Computed values

HSE06+D3 run on MoSe₂ (P6₃/mmc) finished: ω_max(Γ) in HSE06 without LO-TO splitting = 379 cm-1, HSE06 intensity of the strongest IR band as a share of the total IR intensity = 87 %, maximum IR mode intensity calculated with HSE06 = 120 km/mol per formula unit, HSE06 total integrated infrared absorption intensity per unit volume = 2.46 km/mol per Å³, ν (strongest IR line, HSE06) = 305 cm-1; vs experiment: MoSe2 (bilayer, P63/mmc): highest zone-centre phonon = 354 cm⁻¹ (few layers, 2 layers, 4 K, near-resonant Raman)
hybrid DFT (HSE06) run on BaLaSbTe (R3m) finished: ω_max(Γ) in HSE06 without LO-TO splitting = 136 cm-1, maximum IR mode intensity calculated with HSE06 = 608 km/mol per formula unit, HSE06 total integrated infrared absorption intensity per unit volume = 6.41 km/mol per Å³, HSE06 intensity of the strongest IR band as a share of the total IR intensity = 61 %, ν (strongest IR line, HSE06) = 110 cm-1